Calculated properties

Formula, Space group, Case, observed, Method, Remark, Result
B₂CoO₆Sr₂, C2/m, -, -, r2SCAN+U, -, theoretical density 4.65 g cm⁻³; E_hull (compound itself excluded from the hull) -11 meV per atom
potassium hexafluorocobaltate(III), C2/m, -, -, r2SCAN+U, the magnetic order is undecided, magnetic moment 0.00 μB per atom
Os2SiB2, P63/mmc, -, -, DFT-r2SCAN, -, theoretical density 13.17 g cm⁻³; E_hull (compound itself excluded from the hull) 224 meV per atom; energy of cohesion 6.80 eV/atom; density of states at the Fermi energy 0.56 per eV per atom
CuS₄Zn, P2₁/c, -, -, DFT-r2SCAN, -, formation enthalpy -0.33 eV/atom
gamma titanium aluminide, -, under biaxial strain of -1.5% in the (001) plane, -, DFT-r2SCAN, without LO-TO splitting, top zone-centre optical mode 313 cm⁻¹
S₂Se₂TiZr, P3m1, "-4.5% (0001) biaxial strain, out-of-plane dimension fixed", -, PBE+D3(BJ), without LO-TO splitting, top zone-centre optical mode 380 cm⁻¹
GeSi, P6₃/mmc, +1.2% [11-20] uniaxial strain, -, DFT-PBEsol, doubtful: the gap is so narrow that the bands may be inverted, mh* (harmonic average over directions) 0.171 m₀
F₇O₈Sc₅Sn₄, P1, -, -, r2SCAN+rVV10, -, magnetic moment 0.00 μB per atom
cubic perovskite thallium manganese chloride, -, -, -, r2SCAN+U, -, formation enthalpy -1.47 eV/atom
Cd₂Ga₂O₅, P-3m1, -, -, HSE06@PBE, -, theoretical smallest direct gap 2.079 eV
GeLi₅Si, R3m, -, -, PBEsol with the coupling to phonons, -, Sommerfeld coefficient 2.99 mJ/(mol K²)
Cs₃I₉W₂, R3m, -, -, r2SCAN+rVV10, -, magnetic moment 0.29 μB per atom
SrHgCl4, I-42m, -, -, r2SCAN+rVV10, -, volume 27.8 A^3/atom
HgMgO₂, R-3m, -, -, DFT-r2SCAN, -, magnetic moment 0.00 μB per atom
cubic BAs, F-43m, +1.5% biaxial strain in the (001) plane, unstrained BAs (F-43m): volume 13.63 Å³/atom (diffraction), DFT-PBE, -, volume 14.3 A^3/atom
Ca3BC2, P42/mnm, -, -, DFT-PBEsol, -, formation enthalpy 0.07 eV/atom
Ir₃Ti, I4/mmm, -, -, PBE+SOC, -, N(E) within ~0.2 eV of EF 0.760 states/eV per atom; Fermi-surface average of vF 3.464 10⁵ m/s
AsLaNiO, P4/nmm, -, -, DFT-r2SCAN, -, volume 17.4 A^3/atom
germane, I4/mmm, -, -, r2SCAN+rVV10, -, theoretical density 2.83 g cm⁻³; E_hull (compound itself excluded from the hull) 372 meV per atom; energy of cohesion 2.31 eV/atom
zirconium titanate, I-4m2, -, -, DFT-r2SCAN, -, magnetic moment 0.00 μB per atom
Y2U2S3, R-3m, -, -, DFT-r2SCAN, -, shear modulus μ 83 GPa; Young's modulus of elasticity 204 GPa
hexagonal diamond silicon, P6₃/mmc, -, "Si (phase not stated): smallest direct gap 3.4 eV (4.2 K, at Γ point)", GW (G0W0 from PBE), -, theoretical smallest direct gap 1.635 eV
HgSe₂Te₂Zn₃, P3m1, "+3% (0001) biaxial strain, out-of-plane dimension fixed", -, HSE06+D3(BJ), -, theoretical VBM–CBM gap 0.42 eV
Na3OCl, Pm-3m, -, -, DFT-r2SCAN, -, theoretical density 2.24 g cm⁻³; E_hull (compound itself excluded from the hull) 7 meV per atom; energy of cohesion 3.12 eV/atom
B₄N₃P, P-43m, -, -, GFN1-xTB (tight binding), -, "theoretical Vickers hardness (Hv, empirical model) 36.34 GPa; longitudinal wave speed cL in a polycrystal 13.70 km/s; vt (polycrystal) 8.582 km/s; elastic-constant Debye temperature TD 1445 K"
Co₃GeMn₂, P6₃/mmc, -, -, DFT-PBE, -, theoretical density 8.17 g cm⁻³; E_hull (compound itself excluded from the hull) 140 meV per atom; energy of cohesion 4.45 eV/atom; density of states at the Fermi energy 0.94 per eV per atom
cesium auride, P6₃/mmc, -, CsAu (Pm-3m): volume 38.71 Å³/atom (diffraction), DFT-PBE, -, volume 63.1 A^3/atom
Bi₂Ca₃O₁₂Ti₃, Ia-3d, -, -, DFT-r2SCAN, -, magnetic moment 0.00 μB per atom
BaGe₂Ru₂, I4/mmm, -, -, DFT-r2SCAN, -, volume 21.4 A^3/atom
CuNb₃Se₆, P6₃22, -, -, r2SCAN+rVV10, -, volume 20.6 A^3/atom
Ti6AlGeH2, Fm-3m, -, -, DFT-r2SCAN, -, volume 13.2 A^3/atom
GeBi3GaSe7, P3m1, -, -, DFT-r2SCAN, doubtful: it includes the strain energy of another functional's geometry, formation enthalpy -0.37 eV/atom